With r2SCAN+rVV10, we obtain for Be4MgTe5 (Cmc21) a D_calc of 4.77 g cm⁻³, a formation energy with respect to competing phases of 35 meV per atom and an energy of cohesion of 3.53 eV/atom.

With HSEsol, we obtain for hexagonal ZnTe (P63mc) a calculated bandgap of 2.26 eV. In the lab, ZnTe (P63mc) shows a band gap of 2.3 eV (nanostructure, micro-photoluminescence of single nanowires at room temperature).

Calculations on Co3MgBiO8 (R-3m) with r2SCAN+U yield an energy above the ground-state hull of 86 meV per atom, a D_calc of 6.13 g cm⁻³ and a ΔHf (incl. SOC) of -1.347 eV/atom.

Calculations on calcite-type VBO3 with HSE yield a cell volume per atom of 8.9 Å^3/atom. Experimentally, it has a volume of 8.64 Å³/atom (diffraction).

With r2SCAN+rVV10, we obtain for Pm-3m ScPt(111) on R-3m BaGeF6(11-20) (remark: this method failed a lab check: work of separation) a work of separation per unit area of 1.46 J/m2.

Calculations on the InAgCa2(110) surface (Fm-3m) (7.9 Å slab) with GGA-PBEsol yield an electronic DOS in a window of about ±0.2 eV centered on the Fermi energy of 0.799 states/eV per atom.

Calculations on Pb3Zr5Ge (P63/mcm) with r²SCAN yield an electric field gradient (EFG) Vzz at lead nuclei of -21.9 ×10²¹ V/m², a lead electric field gradient (EFG) asymmetry parameter of 0.76, an electric field gradient (EFG) Vzz at germanium nuclei of 10.5 ×10²¹ V/m², a germanium electric field gradient (EFG) asymmetry parameter of 0.00, a magnitude of the Ge quadrupole coupling constant of 49.9 MHz and a highest ν_NQR(Ge) of 8.32 MHz.

Calculations on MgB12H9 (C2) with r2SCANh yield a net spin moment of 0.00 μ_B/atom.

With r²SCAN, we obtain for Fe4Ba3Li2As6 (C2/m) a calculated bandgap of 0.41 eV.

Calculations on KTaO3 (Pm-3m) (-0.75% biaxial strain in the (110) plane) with r²SCAN yield a lowest zone-centre optic mode frequency (negative when imaginary) of 51.09 cm⁻¹.

With r2SCAN+D3(BJ), we obtain for the point defect Sb(S) (site 1 of 2) in a sheet of TiS2I2 (substituted fraction x = 1/12) a calculated largest eigenvalue gap in the neighborhood of the Fermi level of 0.558 eV and a calculated ε(lowest unoccupied) − ε(highest occupied) of 0.448 eV.

Calculations on the point defect Al(Mg) in ZnCdMg2Se4 (I-42m) with HSE yield a (+1/0) thermodynamic transition level above the valence band edge of 2.68 eV and a donor ionization energy (+1/0) of 0.04 eV.

Calculations on huntite-type ErFe3B4O12 (R32) with r2SCAN+U yield a Néel temperature excluding 4f moments of 41 K, a mean-field ordering temperature excluding 4f moments of 80 K, a Curie–Weiss temperature excluding 4f moments of -123 K, a magnon energy bandwidth of 9.8 meV, a maximum spin-wave velocity of 3.7 km/s and a minimum magnon velocity v_min of 2.2 km/s.

With r2SCAN+rVV10, we obtain for RhMgSrBa (R3m) an unscreened Drude plasma energy of 2.72 eV, a lowest plasmon excitation energy of 6.25 eV, a plasmonic FOM (−Re ε/Im ε) at 633 nm of 0.23, a solar absorptivity of the opaque material of 46 %, a visible light transmittance of a 10 nm film of 38 % and a hyperbolic bandwidth of 0.00 eV.

With r2SCAN+rVV10, we obtain for C13H18N2O (P21) an electric field gradient (EFG) Vzz at oxygen nuclei of -14.7 ×10²¹ V/m², an oxygen electric field gradient (EFG) asymmetry parameter of 0.27, a magnitude of the O quadrupole coupling constant of 9.07 MHz and a highest ν_NQR(O) of 2.68 MHz.

With optPBE-vdW, we obtain for the point defect Ga(Pt) in L12 AlPt3 (substituted fraction x = 1/24) (remark: doubtful: it includes the strain energy of another functional's geometry) a substitutional energy of -0.82 eV.

With HSE, we obtain for the point defect O(P) in B3 AlP an acceptor ionization energy (0/−1) of 2.07 eV and a (0/−1) thermodynamic transition level below the conduction band edge of 0.22 eV.

Calculations on NpTm3Tl3S8 (R-3m) with r2SCAN+rVV10 yield a Np–S nearest-neighbor distance of 2.70 Å, a Tm–S nearest-neighbor distance of 2.70 Å and a Tl–S nearest-neighbor distance of 3.21 Å.

With optB88-vdW, we obtain for GaInFeMn (Pmmm) (biaxially strained by -3% in the (010) plane) an electronic DOS in a window of about ±0.2 eV centered on the Fermi energy of 0.667 states/eV per atom, a Fermi velocity averaged over the Fermi surface of 3.736 10⁵ m/s, a degree of spin polarisation around EF of -45.05 %, a maximum local spin moment of 2.747 Bohr magnetons, a strain energy Es of 20.99 meV per atom and a half-trace of the in-plane stress tensor (compression negative) of -7.975 GPa.

With r²SCAN, we obtain for HfCu5Zn7 (Imm2) an electric field gradient (EFG) Vzz at hafnium nuclei of 6.00 ×10²¹ V/m², a hafnium electric field gradient (EFG) asymmetry parameter of 0.28, a magnitude of the Hf quadrupole coupling constant of 489 MHz and a highest ν_NQR(Hf) of 104 MHz.

Calculations on InRh2Ta2Sb (I-42d) with r²SCAN yield an electric field gradient (EFG) Vzz at tantalum nuclei of 6.62 ×10²¹ V/m², a tantalum electric field gradient (EFG) asymmetry parameter of 0.97, a magnitude of the Ta quadrupole coupling constant of 507 MHz, a highest ν_NQR(Ta) of 97.6 MHz, an electric field gradient (EFG) Vzz at rhodium nuclei of 3.03 ×10²¹ V/m² and a rhodium electric field gradient (EFG) asymmetry parameter of 0.89.

With GGA-PBEsol, we obtain for CdZn3Hg2Mg2S8 (Pm) a median photon energy of the optical transitions of 5.574 eV.

Calculations on Tl2BiW3O12 (R-3m) with r²SCAN yield a ⟨V_Bader⟩(Tl) of 34.4 Å³, a ⟨V_Bader⟩(Bi) of 15.3 Å³, a ⟨V_Bader⟩(W) of 8.6 Å³ and a ⟨V_Bader⟩(O) of 14.8 Å³.

Calculations on holes in BiN2F3 (P21/m) with r2SCAN+SOC yield a highest power factor normalised by the relaxation time at room temperature of 13 ×10¹⁰ W/(m K² s), a highest power factor normalised by the relaxation time at 600 K of 19 ×10¹⁰ W/(m K² s) and a highest power factor normalised by the relaxation time at 900 K of 25 ×10¹⁰ W/(m K² s).